Experimental results

composition	unit cell volume (measured) [Å³]
ScGa6Fe6 (Immm, 26 atoms per cell, diffraction)	364
HgTe (zincblende, F-43m, 8 atoms per cell, ambient conditions)	270
CdCl2 (C19, R-3m, hexagonal axes, 9 atoms per cell)	226
CeSiO4 (I41/amd, 24 atoms per cell, diffraction)	300
NbS2 (R3m, hexagonal axes, Z = 3)	172
CdAl2S4 (defect chalcopyrite, I-4, Z = 2, 298 K)	320
Rh (fcc, Fm-3m, 4 atoms per cell)	55
CeZnPt (Pnma, 12 atoms per cell, polycrystal, Guinier X-ray powder diffraction)	250
Hf(WO4)2 (P213, 44 atoms per cell, 299 K, X-ray diffraction)	761
Cs2NaYbF6 (Fm-3m, 40 atoms per cell, powder X-ray diffraction)	733
C8H6Cl4CuN4 (P21/c, Z = 2, 123 K, diffraction)	584